a learned potential, harmonic, at constant volume, without any electrons' part, on a structure that the potential relaxed and DFT didn't gives cubic trifluorosulfonium tetrafluoroborate ((SF3)(BF4)) (P2_13) a harmonic heat capacity at 298 K by a learned potential of 153.9 J/(mol K).
r2SCAN+rVV10 predicts that rhombohedral Cs2Y7CBr18 (R-3) has an E_hull of 5 meV/atom, a cohesive energy of 4.40 eV atom⁻¹, an electronic density of states at the Fermi level N(E_F) of 0.37 per eV per atom, a bare Sommerfeld coefficient of 24.4 mJ/(mol K²) and a ρ of 4.42 g/cm3.
r2SCAN+rVV10 gives orthorhombic Ca5Sb2Te2 (Cmce) an isochoric heat capacity C_V at T = 50 K of 92.7 J/(mol K), an isochoric heat capacity C_V at T = 100 K of 167.4 J/(mol K), an isochoric heat capacity C_V at T = 200 K of 207.0 J/(mol K), an isochoric heat capacity C_V at T = 298 K of 216.0 J/(mol K), an isochoric heat capacity C_V at T = 600 K of 222.3 J/(mol K) and an isochoric heat capacity C_V at T = 1000 K of 224.1 J/(mol K).
DFT-r2SCAN predicts that rhombohedral Mg3HfRh4 (R-3m) has an E_hull of 0.0 meV/atom, a cohesive energy of 4.89 eV atom⁻¹, an electronic density of states at the Fermi level N(E_F) of 0.39 per eV per atom, a bare Sommerfeld coefficient of 7.36 mJ/(mol K²), a ρ of 8.98 g/cm3 and a ΔH_f (incl. SOC) of -0.734 eV atom⁻¹.
In the lab, VN (Fm-3m) shows a standard entropy of 37.28 J/(mol K) (298 K, low-temperature calorimetry). DFT-r2SCAN gives tetragonal vanadium mononitride (VN) (I4_1md) a phonon contribution to the entropy (T = 50 K) of 0.2 J/(mol K), a phonon contribution to the entropy (T = 100 K) of 1.6 J/(mol K), a phonon contribution to the entropy (T = 200 K) of 10.4 J/(mol K), a phonon contribution to the entropy (T = 298 K) of 21.2 J/(mol K), a phonon contribution to the entropy (T = 600 K) of 48.8 J/(mol K) and a phonon contribution to the entropy (T = 1000 K) of 72.4 J/(mol K).
DFT-r2SCAN predicts that trigonal Y9In3C2 (P-3m1) has an E_hull of 1 meV/atom, a cohesive energy of 4.85 eV atom⁻¹, an electronic density of states at the Fermi level N(E_F) of 0.49 per eV per atom, a bare Sommerfeld coefficient of 16.1 mJ/(mol K²) and a ρ of 5.47 g/cm3.
DFT-r2SCAN gives Li8YO6 (R-3) an E_hull of 85 meV/atom, a cohesive energy of 4.41 eV atom⁻¹, an electronic density of states at the Fermi level N(E_F) of 0.52 per eV per atom, a bare Sommerfeld coefficient of 18.3 mJ/(mol K²) and a ρ of 2.81 g/cm3.
DFT-r2SCAN gives rhombohedral ZrRh4Zn3 (R-3m) an E_hull of 20 meV/atom, a cohesive energy of 4.64 eV atom⁻¹, an electronic density of states at the Fermi level N(E_F) of 0.43 per eV per atom, a bare Sommerfeld coefficient of 8.00 mJ/(mol K²) and a ρ of 10.13 g/cm3.
DFT-r2SCAN predicts that tetragonal Rh2Pt6Zn (P4_2/mnm) has an E_hull of 28 meV/atom, a cohesive energy of 5.32 eV atom⁻¹, an electronic density of states at the Fermi level N(E_F) of 1.02 per eV per atom, a bare Sommerfeld coefficient of 21.60 mJ/(mol K²), a ρ of 18.07 g/cm3 and a ΔH_f (incl. SOC) of -0.151 eV atom⁻¹.
r2SCAN+rVV10 predicts that orthorhombic Y6GaSe4 (Cmcm) has an E_hull of 42 meV/atom, a cohesive energy of 5.27 eV atom⁻¹, an electronic density of states at the Fermi level N(E_F) of 0.52 per eV per atom, a bare Sommerfeld coefficient of 13.4 mJ/(mol K²) and a ρ of 5.58 g/cm3.
DFT-r2SCAN predicts that tetragonal Ti3Au4Al (I4/mmm) has an E_hull of 58 meV/atom, a cohesive energy of 4.37 eV atom⁻¹, an electronic density of states at the Fermi level N(E_F) of 0.43 per eV per atom, a bare Sommerfeld coefficient of 8.00 mJ/(mol K²), a ρ of 11.83 g/cm3 and a ΔH_f (incl. SOC) of -0.486 eV atom⁻¹.
DFT-r2SCAN gives rhombohedral ordered SrCu3Ga0.5Al0.5 (R-3m) an E_hull of 92 meV/atom, a cohesive energy of 3.46 eV atom⁻¹, an electronic density of states at the Fermi level N(E_F) of 0.44 per eV per atom, a bare Sommerfeld coefficient of 5.20 mJ/(mol K²) and a ρ of 5.68 g/cm3.